Calculated properties

According to HSE06 hybrid DFT, trigonal As6 Be6 Mn2 Sn1 in P-31m, #162 has a calculated band-gap energy of 0.60 eV.

At the r2SCAN shifted to the HSE06 gap level, tetragonal As2 Ba2 Cd1 F2 Zn1 in P-4m2, #115 shows a calculated onset energy in excess of the band gap E_g of 1.05 eV, a photon energy at which the direct absorption coefficient reaches 10 μm⁻¹ of 2.81 eV, a coefficient of direct absorption for 589 nm light of 0.27 per μm and an ideal solar cell efficiency η (thickness L = 0.5 μm, direct absorption) of 11.0 %.

According to r2SCAN+rVV10, CrMo2C2 in R-3m (on the lattice of VMo2C2) has a magnetization M of 0.37 μB/atom.

At the r2SCAN meta-GGA level, orthorhombic Cs4 H10 Mg3 in Cmce, #64 shows a Mg–H nearest-neighbor distance of 1.89 Å and a Cs–H nearest-neighbor distance of 3.02 Å.

According to r2SCAN meta-GGA, cubic Co1 Ga1 Nb1 Ru1 in F-43m, #216 has a K_0 of 216 GPa.

According to r2SCAN+rVV10, BaDy2Se4 in Pnma has an energy offset between the first and second valence bands of 0.03 eV.

At the r2SCAN+rVV10 level, ZnMoO4 in C2/c shows a principal EFG component V_zz at the Zn site of 6.09 ×10²¹ V/m², an EFG asymmetry parameter η at the Zn site of 0.29, a size of the Zn NMR quadrupolar coupling C_Q of 18.0 MHz, a Zn NQR frequency ν_NQR (highest line) of 5.30 MHz, a principal EFG component V_zz at the Mo site of 12.4 ×10²¹ V/m² and an EFG asymmetry parameter η at the Mo site of 0.69.

At the r2SCAN+rVV10 level, F-43m SiC(110) on I-42d CuGaS2(110) shows a W_sep of 1.59 J/m^2, a shortest interatomic distance across the interface of 1.86 Å and an interface dipole Δ of 0.23 eV.

According to r2SCAN meta-GGA, triclinic C2 Ca2 I1 in P-1, #2 has a total DOS at the Fermi energy calculated with SOC of 0.24 per eV per atom.

At the r2SCAN+rVV10 level, monoclinic K1 Se2 Sn1 Tl1 in C2/m, #12 shows a distance to the convex hull of 52 meV per atom, a cohesive energy (E_coh) of 3.15 eV/atom, a ρ_calc of 5.28 g cm⁻³ and an energy of formation including the spin-orbit interaction of -0.700 eV/atom.

At the r2SCAN+rVV10 level, MoTe2 in P-6m2 shows a ΔE_f of -0.27 eV/atom. As measured, MoTe2 (P21/m) has a formation enthalpy of -84 kJ/mol (powder, 298.15 K, quoted from O'Hare and Hope).

At the r2SCAN meta-GGA level, monoclinic Pt2 Sc2 Si1 in C2/c, #15 shows a plasma frequency ω_p of 2.31 eV, a v_F,rms of 2.87 ×10⁵ m/s, a product of electrical resistivity ρ and carrier mean free path λ of 29.0 ×10⁻¹⁶ Ω m², a lowest plasma frequency ω_p of 1.77 eV, a max. plasma freq. of 2.55 eV and a resistivity–mean free path product along the best axis of 23.9 ×10⁻¹⁶ Ω m².